In the lab, HoNiSb (F-43m) shows a band gap of 0.15 eV (thermal activation gap). half-Heusler HoNiSb (single point on the r2SCAN geometry) was studied in r2SCAN with independent particles and HSE06's gap, where absorption reaches 1 per μm (remark: by direct transitions alone, 1.11 eV above the indirect gap; 4f levels left out), where its calculated optical gap equals 1.54 eV. In experiments on RuSb2 (Pnnm), the band gap is 0.29 eV (orthorhombic marcasite-type, single crystal, electrical resistivity). marcasite-type RuSb2 in Pnnm (on the r2SCAN structure) was studied in r2SCAN with independent particles and HSE06's gap, where absorption reaches 1 per μm (remark: by direct transitions alone, 0.58 eV above the indirect gap), where its calculated optical gap equals 1.07 eV.